DFT results

Q: What does DFT (r2SCAN) give for NaLi₂RhF₆ (space group R3, #146)?
A: The ΔHf is -2.6 eV per atom.

Q: What does DFT (r2SCAN) give for famatinite-type Cu₃AsSe₄?
A: The ΔHf is -0.2 eV per atom.
Measurements on it find a formation enthalpy of -150 kJ/mol (at 298 K, by electromotive force measurements).

Q: What does DFT (r2SCAN) give for In₂Ga₃As₂Bi₃ (space group Imm2, #44)?
A: The ΔHf is -0.1 eV per atom.

Task: estimate the hybrid DFT (HSE06) result for WCo7 (space group Fm-3m) (remark: doubtful: it includes the strain energy of another functional's geometry).
Answer: ΔHf 0.1 eV per atom

Q: What does r²SCAN+rVV10 give for Cs₆CrAs₄ (space group P6₃mc, #186)?
A: The ΔHf is -0.5 eV per atom.

Q: What does DFT-PBEsol give for Zr3CrN4 (space group R-3m)?
A: The ΔHf is -1.6 eV per atom.

Task: estimate the r²SCAN+rVV10 result for K4Pr3NpS8 (space group R-3m).
Answer: ΔHf -2.1 eV per atom

Q: What does DFT (r2SCAN) give for ZnInGa3 (space group I4mm)?
A: The ΔHf is 0.0 eV per atom.

Task: estimate the SCAN result for AgIn (space group P4mm, #99) (initial structure: P4mm) (remark: doubtful: it includes the strain energy of another functional's geometry).
Answer: ΔHf 0.0 eV per atom

Q: What does rev-vdW-DF2 give for Sc₆S₂Se₂Te₅ (space group C2/m, #12)?
A: The ΔHf is -1.5 eV per atom.

Q: What does hybrid DFT (HSE06) give for NbAu₂ (space group P6/mmm, #191)?
A: The ΔHf is -0.1 eV per atom.

Task: estimate the r²SCAN+rVV10 result for RhIn₁₃Bi₁₃ (space group R3, #146).
Answer: ΔHf 0.0 eV per atom

Q: What does DFT (r2SCAN) give for Fe8Co8Ga5Te4 (space group P4/mmm)?
A: The ΔHf is 0.1 eV per atom.

Task: estimate the DFT (r2SCAN) result for BaPd₂Ag₁₀ (space group Fmmm, #69).
Answer: ΔHf -0.1 eV per atom

Task: estimate the DFT (r2SCAN) result for Li₄Tl₃Pb (space group I4/mmm, #139).
Answer: ΔHf -0.3 eV per atom

Q: What does DFT (r2SCAN) give for YGa2Sn (space group P4/mmm)?
A: The ΔHf is -0.5 eV per atom.

Q: What does DFT (r2SCAN) give for YScCu₆ (space group P4/mmm, #123)?
A: The ΔHf is -0.1 eV per atom.

Q: What does DFT (r2SCAN) give for PdCu₂Zn₄ (space group I4/mmm, #139)?
A: The ΔHf is -0.2 eV per atom.

Task: estimate the DFT (r2SCAN) result for Ca₃SbBO₃ (space group P6₃/mmc, #194).
Answer: ΔHf -2.6 eV per atom

Q: What does r²SCAN+D4 give for UB2O6 (space group C2/c)?
A: The ΔHf is -2.9 eV per atom.
When it is measured, the formation enthalpy is -2543 kJ/mol (298.15 K, reaction calorimetry).

Task: estimate the DFT (r2SCAN) result for HfCoCuGa (space group F4̄3m, #216).
Answer: ΔHf -0.3 eV per atom

Task: estimate the DFT (r2SCAN) result for MgSiB (space group R3m, #160).
Answer: ΔHf 0.0 eV per atom

Task: estimate the DFT (r2SCAN) result for RbGa₃ (space group I4̄m2, #119).
Answer: ΔHf -0.2 eV per atom

Q: What does DFT-PBEsol give for KLuRuH6 (space group F-43m)?
A: The ΔHf is -0.4 eV per atom.